First-principles data

| formula | symmetry | system | experimental value | theory | remark | calculated band gap [eV] |
|---|---|---|---|---|---|---|
| CuCoSnSe4 | Imma, No. 74 | +3% isotropic strain within the (001) plane | - | HSE06 | - | 0.83 |
| ordered LiInTe0.5S1.5 | C2, No. 5 | - | - | HSE06 | - | 2.75 |
| LaAgO3 | Pm-3m | on the lattice of LaCuO3 | - | vdW-DF-cx | - | 0.00 |
| InMoO4F | C2/m, No. 12 | under an applied pressure of 3 GPa | - | LDA | - | 3.36 |
| Ti6Zn2C | P4/mmm, No. 123 | - | - | LDA | - | 0.00 |
| YSe2F | P21, No. 4 | - | - | r²SCAN+rVV10 | - | 0.74 |
| β-tin | - | +1.5% strain along [100], no Poisson relaxation | unstrained Sn (I41/amd): band gap = 0 eV (a metal, no gap) | PBEsol | - | 0.00 |
| K2Li2PaTe4 | C2/m, No. 12 | - | - | HSE06 | - | 2.12 |
| Ba2GdAmO6 | Fm-3m | - | - | HSE06 | - | 3.35 |
| Li3SrOsN3 | R-3, No. 148 | - | - | HSE06 | - | 0.88 |
| MgZn5Se6 | R32, No. 155 | - | - | HSE06 | - | 1.61 |
| B5N2As2Sb | R3m, No. 160 | - | - | HISS | - | 0.00 |
| Ag2CuSn2 | C2/m | - | - | r²SCAN | - | 0.00 |
| AgCu2Sn5 | Cm | - | - | SOGGA | - | 0.00 |
| Na2Co(SeO4)2·2H2O | P-1, No. 2 | - | - | HSE06 | - | 4.49 |
| Sr2Rh3Sn4 | Fmmm | - | - | r²SCAN | - | 0.00 |
| In2GaAl2As5 | R3m | - | - | HSE06 | - | 1.00 |
| ferroelectric perovskite cadmium titanium oxide | Pna21, No. 33 | - | CdTiO3 (phase not stated): band gap = 2.8 eV | r²SCAN+rVV10 | - | 2.66 |
| BiSnCl5 | P-1, No. 2 | - | - | r²SCAN+rVV10 | - | 2.83 |
| Ca2CoPt3 | R-3m, No. 166 | - | - | HISS | not the ground state | 0.00 |
| BeCdSn2As4 | I-4 | - | - | GW (G0W0@r²SCAN) | - | 0.85 |
| Sc(NO3)3 | P21/c, No. 14 | - | - | HSE06 | - | 5.14 |
| Pd2RhSe4 | R-3m, No. 166 | - | - | rev-vdW-DF2 | - | 0.00 |
| CsIn2Cl3 | Pmc21, No. 26 | - | - | HSE06 | - | 2.27 |